Calculated properties

Compound & Space group & System & Theory & Remark & Result & lab value \\
\hline
ordered Cd$_{0.25}$Zn$_{0.75}$Se$_{0.25}$Te$_{0.75}$ & Amm2, no. 38 & (010) in-plane biaxial strain of +0.5% & r²SCAN & without LO-TO splitting & ω$_{max}$(Γ) 191 cm^-1 & - \\
In$_3$Ga$_8$Sn$_3$ & Immm, no. 71 & - & r²SCAN & - & 400–700 nm absorption cross section per volume of a sphere in water in the small-particle limit 5.0 μm²/μm³; 700–1350 nm absorption cross section per volume of a sphere in water in the small-particle limit 1.4 μm²/μm³ & - \\
TlFe$_2$Cl$_6$ & C2, no. 5 & - & HSE & - & maximum absolute local magnetic moment on Fe (atomic-sphere integration) 3.90 μ_B; maximum absolute local magnetic moment on Cl (atomic-sphere integration) 0.17 μ_B & - \\
Fe$_2$Rh$_4$ZnGa & P4/mmm, no. 123 & - & r²SCAN & - & ⟨V$_{Bader}$⟩(Fe) 10.1 Å³; ⟨V$_{Bader}$⟩(Rh) 16.2 Å³; ⟨V$_{Bader}$⟩(Zn) 10.5 Å³; ⟨V$_{Bader}$⟩(Ga) 10.9 Å³ & - \\
Ti$_3$CoIr$_2$ & P4/mmm, no. 123 & - & r²SCAN & - & interband ε$_2$ averaged over 800–2500 nm 31 & - \\
antimony selenide iodide (SbSeI) & Pnma, no. 62 & at a temperature of 300 K & r²SCAN+rVV10 & - & lattice component of thermal conductivity (κ$_l$) 1.3 W m-1 K-1; isotopically pure lattice thermal conductivity 1.3 W m-1 K-1; phonon thermal conductivity κ$_{ph}$ in grains of size 100 nm 1.1 W m-1 K-1; thermal diffusivity of the lattice 1.0 mm²/s; constant-volume heat capacity 1.26 MJ/(m³ K); anharmonic phonon linewidth as a percentage of phonon frequency (weighted by heat capacity) 2.9 & - \\
La$_4$MgMo$_2$O$_{12}$ & P$\bar{1}$, no. 2 & - & r²SCAN+U & - & phonon mean free path at 50% cumulative lattice thermal conductivity at 300 K (BTE, r2SCAN+U) 35.1 nm; relative weight of four-phonon processes in the scattering of heat-conducting phonons at 300 K (r2SCAN+U Boltzmann transport) 6.7 % & - \\
K$_2$AuCuSe$_2$ & C2/m, no. 12 & in the unit cell of Rb$_2$AuCuSe$_2$ & SG4 & - & Debye temperature from elastic constants 118.3 K & - \\
RbLiNpTe$_3$ & Cmcm, no. 63 & - & r²SCAN+rVV10 & - & distance between the nearest lithium and tellurium atoms 2.73 Å; distance between the nearest neptunium and tellurium atoms 3.06 Å; distance between the nearest rubidium and tellurium atoms 3.64 Å & - \\
Na$_2$HfTeO$_6$ & R$\bar{3}$, no. 148 & - & r²SCAN shifted to the HSE06 gap & - & direct absorption onset at α = 1 μm⁻¹ 5.37 eV; calculated offset of the absorption onset above the band gap 0.51 eV; direct absorption onset at α = 10 μm⁻¹ 6.03 eV; α$_{dir}$(589 nm) 0.00 per μm; photovoltaic efficiency limit of a 0.5 μm film from direct optical transitions 0.0 % & - \\
CoNi$_2$ & Cmcm, no. 63 & - & r²SCAN & - & magnetic moment per atom 1.1 μB per atom & - \\
Ta$_5$N$_6$(0001) [P6$_3$/mcm]/ScAlO$_3$(110) [Pnma] & - & - & r²SCAN+rVV10 & this method failed a lab check: work of separation & W$_{sep}$ 2.75 J/m2 & - \\
ordered Mg$_{0.5}$Cd$_{0.5}$Te & Pmn2$_1$, no. 31 & antisite Cd on the Te sublattice (CdTe), Wyckoff site 2a, x = 0, y = 0.08, z = 0.37 & r²SCAN+rVV10 with HSE06 band edges & further charges may be stable & ZPL position for hole capture by a center of charge 0 1.19 eV; reorganization energy for hole capture by the q = 0 defect 0.57 eV; PL peak position for radiative hole capture by the 0 charge state 0.61 eV; PL FWHM (300 K, hole capture, initial charge 0) 0.41 eV & - \\
SnP$_2$Se$_3$S$_3$ & R3, no. 146 & - & r²SCAN+rVV10 & - & F$_{vib}$(50 K) 41 meV per atom; F$_{vib}$(100 K) 37 meV per atom; F$_{vib}$(200 K) 19 meV per atom; F$_{vib}$(600 K) -134 meV per atom; F$_{vib}$(1000 K) -358 meV per atom & - \\
w-boron nitride & P6$_3$mc, no. 186 & strained +0.75% in shear between [11$\bar{2}$0] and [1$\bar{1}$00] & GGA-PBEsol & without LO-TO splitting & ω$_{max}$(Γ) 1117 cm^-1 & unstrained BN (hexagonal, P63/mmc): highest zone-centre phonon 1370 cm⁻¹ (Lorentz oscillator parameters from literature infrared data) \\
tetragonal pentatantalum trisilicide & - & - & PBEsol + SOC & - & ρ (I ∥ a) at 300 K 120 μΩ·cm; resistivity parallel to c at 300 K 70 μΩ·cm & resistivity 108 μΩ cm \\
CaBi$_{15}$Ti$_{12}$O$_{48}$ & P1, no. 1 & - & r²SCAN & - & effective mass of electrons 6.10 m₀ & - \\
HfTiW & Imma & - & GGA-PBEsol & - & lowest Γ-point phonon frequency excluding acoustic modes (imaginary reported as negative) 98.09 cm^-1; total EPC strength λ 0.725; electronic mean free path ℓ at 300 K 1.560 nm & - \\
ordered SrAuIn$_{0.5}$Ga$_{2.5}$ & C2, no. 5 & - & GGA-PBEsol & - & lowest Γ-point phonon frequency excluding acoustic modes (imaginary reported as negative) 49.45 cm^-1 & - \\
AuGaSnS$_4$ & I$\bar{4}$, no. 82 & in the unit cell of AgGaSnS$_4$ & r²SCAN & doubtful & average electronic part of the relative permittivity 7.353; polarization-averaged long-wavelength refractive index 2.712 & - \\
Tb$_{18}$RuOs$_{35}$Si$_{36}$ & C2, no. 5 & - & r²SCAN & - & atomic volume 17 Å³ per atom & - \\
selenious anhydride (SeO$_2$) & Pmc2$_1$, no. 26 & (100) in-plane biaxial strain of -0.75% & r²SCAN+D4 & - & threshold energy for strong absorption (10 per micrometer) 4.597 eV; optical reflectivity at a wavelength of 589 nm 12.44 %; refractive index at 589 nm 2.090; absorption index k at 589 nm 0.000; refractive index at 193 nm 2.200; absorption index k at 193 nm 1.236 & unstrained SeO2 (P42/mbc): refractive index 1.76 (at 589 nm) \\
BiTaF$_8$ & P2$_1$/m, no. 11 & - & r²SCAN+rVV10 shifted to the HSE06 gap & - & refractive index extrapolated to infinite wavelength 1.63; optical permittivity ε$_{opt}$ 2.67; refractive index at 589 nm 1.65; optical birefringence (λ → ∞) 0.037; birefringence at 589 nm 0.039; Abbe number 51 & - \\
LaIr$_2$As$_2$ & P4/nmm, no. 129 & - & r²SCAN & - & upper limit of the phonon spectrum 279 cm^-1; average phonon frequency ⟨ω⟩ 144 cm^-1; Θ$_D$ from the first moment of the phonon DOS 277 K; largest phonon DOS gap 0 cm^-1; energy of zero-point lattice vibrations 26.9 meV per atom; isochoric specific heat capacity (298 K) 0.177 J/g·K & - \\